First-principles data

F5 Ge1 K1 in P6$_{3}$/mmc by PBE => net magnetic moment μ 0.00 μB/atom
Cu1 Ga1 O2 in Pna2$_{1}$ by r2SCANh => net magnetic moment μ 0.00 μB/atom
H6 Ir1 K3 Mg1 in P312 by r2SCAN => net magnetic moment μ 0.00 μB/atom
Cu1 Li4 N2 Na1 in Imm2 by r2SCAN => net magnetic moment μ 0.00 μB/atom
B1 Ir1 Pd1 in Fdd2 by PBE => net magnetic moment μ 0.00 μB/atom
Cl1 P1 Si1 in P$\bar{3}$m1 by r2SCAN+rVV10 => net magnetic moment μ 0.00 μB/atom
Na3Cr(PO4)2 in C2/m by r2SCAN => net magnetic moment μ 0.00 μB/atom; vs expt.: Na3Cr(PO4)2 (C2/c): saturation moment per atom = 0.2071 μB (powder, in a saturating field, 1.6 K, pulsed-field magnetisation scaled to SQUID data)
Ca6 Ni1 Sn1 Zn1 in Immm by r2SCAN => net magnetic moment μ 0.00 μB/atom
alpha-Hg2MoO4 in C2/c by r2SCAN => net magnetic moment μ 0.00 μB/atom
Ca1 Sn1 Te2 in R$\bar{3}$m by r2SCAN+rVV10 => net magnetic moment μ 0.00 μB/atom
As1 Cs1 Ni1 in Pnma by r2SCAN (remark: the magnetic order is undecided) => net magnetic moment μ 0.00 μB/atom
NaNiBO3 in C2/c by r2SCAN+U => net magnetic moment μ 0.00 μB/atom